Simulation summary

Task: estimate the r²SCAN+rVV10 result for CrO2F2 [P21/c, #14].
Answer: band-gap shift per unit pressure -72.4 meV/GPa, calculated ∂Eg/∂(ln V) 1.40 eV, calculated aV (lowest direct gap) 1.44 eV and K 19.4 GPa

Task: estimate the r²SCAN shifted to the HSE06 gap result for Cu2Na2PoO6 [C2/m, #12].
Answer: long-wavelength limit of the optical refractive index n∞ 2.04, electronic dielectric constant 4.16, index of refraction at 589 nm 2.18, Δn(λ → ∞) 0.406, birefringence (λ = 589 nm) 0.541 and direct-transition absorption onset at α = 1 × 10⁴ cm⁻¹ 2.58 eV

Q: What does r²SCAN with spin–orbit coupling give for ThMgRb2Se4 [P2/m, #10]?
A: The spin-orbit-induced spin splitting in the valence band is 0.00 meV, the α (VB spin splitting) is 0.00 eV Å, the CB spin splitting is 0.00 meV and the conduction-band spin-splitting coefficient α is 0.00 eV Å.

Task: estimate the r²SCAN+rVV10 shifted to the HSE06 gap result for ordered Ba0.5Ca0.5Se [R3m, #160].
Answer: direct-transition absorption onset at α = 1 × 10⁴ cm⁻¹ 3.32 eV, calculated blueshift of the absorption onset from the bandgap 0.49 eV, direct-transition absorption onset at α = 10 × 10⁴ cm⁻¹ 3.68 eV, 589 nm absorption coefficient due to k-conserving transitions 0.00 per μm and theoretical maximum power conversion efficiency of a 0.5 μm thick solar cell from direct absorption 1.7 %

Task: estimate the r2SCAN result for Mg8IrBi2 [C2/m].
Answer: unscreened Drude plasma energy 4.11 eV, minimum Drude plasma frequency over polarization directions 3.16 eV, energy of the lowest-lying plasmon 12.33 eV, solar-weighted absorptance of an optically thick sample 39 %, VLT (10 nm film) 15 % and width of the hyperbolic region 0.00 eV

Task: estimate the SCAN result for kesterite Cu2ZnGeSe4.
Answer: volume 22 Å^3/atom
When Cu2ZnGeSe4 (I-42m) is measured, the volume is 21.73 Å³/atom (diffraction).

Task: estimate the r2SCAN result for a neutral lutetium vacancy (V_Lu) in tetragonal Lu2Ge2O7 (lutetium-rich environment).
Answer: E_f 14.9 eV

Q: What does r²SCAN with spin–orbit coupling give for NiRhIr6 [P4/mmm]?
A: The E_MCA is -0.40 meV per magnetic atom.

Q: What does r²SCAN+rVV10 give for Ti2NiPtAl10 [I4/mmm]?
A: The average DOS within approximately ±0.4 eV of the Fermi level is 0.445 states/eV per atom and the mixing enthalpy with respect to P4/mmm TiNiAl5 and P4/mmm TiPtAl5 is 1.716 meV per atom.

Q: What does MACE-MPA-0 (machine-learned potential) give for PtNi3 [P63/mmc, #194]?
A: The elastic constant C44 is 61.29 GPa, the isotropic Poisson ratio (VRH) is 0.338, the polycrystalline longitudinal sound velocity is 4.928 km s⁻¹, the transverse acoustic velocity vT in polycrystalline form is 2.440 km s⁻¹ and the ΘD (elastic) is 354.1 K.

Q: What does PET-OMAD-S (machine-learned potential) give for Ti5NbRu6 [Immm]?
A: The GH is 98.77 GPa, the polycrystalline Young's modulus (Hill) is 256.5 GPa, the isotropic Poisson ratio (VRH) is 0.298, the polycrystalline longitudinal sound velocity is 6.166 km s⁻¹, the transverse acoustic velocity vT in polycrystalline form is 3.305 km s⁻¹ and the ΘD (elastic) is 452.1 K.

Q: What does r²SCAN+rVV10 give for I4/mcm Ir3Si(110) on F-43m AlAs(110)?
A: The shortest interatomic distance across the interface is 2.33 Å and the interface dipole barrier is 0.358 eV.